Calculated properties

Pt2TiIn (#59) by r2SCAN meta-GGA → energy of formation -0.80 eV/atom
MgTa4Ir5 (P4/mmm) by r2SCAN meta-GGA → energy of formation -0.62 eV/atom
SrNbPO2 (#123) by SevenNet-l3i5 (machine-learned potential) → energy of formation -1.93 eV/atom
MgWMo2Se6 (P-1) by r²SCAN+rVV10 → energy of formation -0.73 eV/atom
Ti6Cr7 (#166) by r2SCAN meta-GGA → energy of formation 0.14 eV/atom
CrMn5Ru2 (C2) by r2SCAN meta-GGA → energy of formation -0.11 eV/atom
Zr2Nb2AlGa (#129), 2/2 SL by SG4 → energy of formation -0.39 eV/atom
RbScPuCl6 (#163) by r²SCAN+U → energy of formation -2.37 eV/atom
Pb2Ge5Se5Te2 (#44) by LAK (remark: doubtful: it includes the strain energy of another functional's geometry) → energy of formation -0.15 eV/atom
Th3TlC (#221) by r²SCAN+rVV10 → energy of formation -0.31 eV/atom
Zr2Pt (#71) by DFT-LDA (remark: doubtful: it includes the strain energy of another functional's geometry) → energy of formation -0.72 eV/atom
Zn3Cd3SSe5 (#156) by PET-OMat-S (machine-learned potential) → energy of formation -0.64 eV/atom
ErCoSi2 (#63) by r2SCAN meta-GGA → energy of formation -0.76 eV/atom
KNH2SO3 (Pbcm) by r2SCAN meta-GGA → energy of formation -1.24 eV/atom
orthorhombic Mo2C by revPBE+D3 → energy of formation -0.15 eV/atom; vs measured: formation enthalpy -52.3 kJ/mol (orthorhombic, 298 K)
Y7In3N2 (#139) by r2SCAN meta-GGA → energy of formation -1.05 eV/atom
TiRhIrPt (Pmmm) by r2SCAN meta-GGA → energy of formation -0.83 eV/atom
Lu3MgC (#221) by r2SCAN meta-GGA → energy of formation -0.32 eV/atom
zinc-blende GaN (F-43m) by r2SCAN meta-GGA → energy of formation -0.65 eV/atom; vs measured: GaN (P63mc): formation enthalpy -160 kJ/mol (298 K, thermochemical tables)
LiSrTlCl6 (#149) by DFT (PBEsol) → energy of formation -1.54 eV/atom
Al2Ga2STe5 (#8) by SG4 (remark: doubtful: it includes the strain energy of another functional's geometry) → energy of formation -0.33 eV/atom
α-LiZnPO4 by HSE06 hybrid DFT → energy of formation -2.27 eV/atom
BaAu2P2 (#11) by PET-OMat-S (machine-learned potential) → energy of formation -0.50 eV/atom
La3Ni2N6 (#139) by AM05 (remark: doubtful: it includes the strain energy of another functional's geometry) → energy of formation -0.70 eV/atom
La2SnSe (#166) by HSE06 hybrid DFT (remark: doubtful: it includes the strain energy of another functional's geometry) → energy of formation -1.53 eV/atom
SrTi(AsO4)2 (#147) by r2SCAN meta-GGA → energy of formation -2.23 eV/atom
CsRbAuCl (#160) by r²SCAN+rVV10 → energy of formation -1.23 eV/atom
δ-TaN by r2SCAN meta-GGA → energy of formation -0.96 eV/atom; vs measured: TaN (phase not stated): formation enthalpy -58.2 kcal/mol, or -1.26 eV/atom (298 K)
NaH2I (#11) by r²SCAN+D3(BJ) → energy of formation -0.81 eV/atom
Ti2TaCo3 (#74) by r2SCAN meta-GGA → energy of formation -0.33 eV/atom
YbHf2H7 (I4mm) by r2SCAN meta-GGA → energy of formation -0.59 eV/atom
Hf2Os4AlSb (#123) by r2SCAN meta-GGA → energy of formation -0.45 eV/atom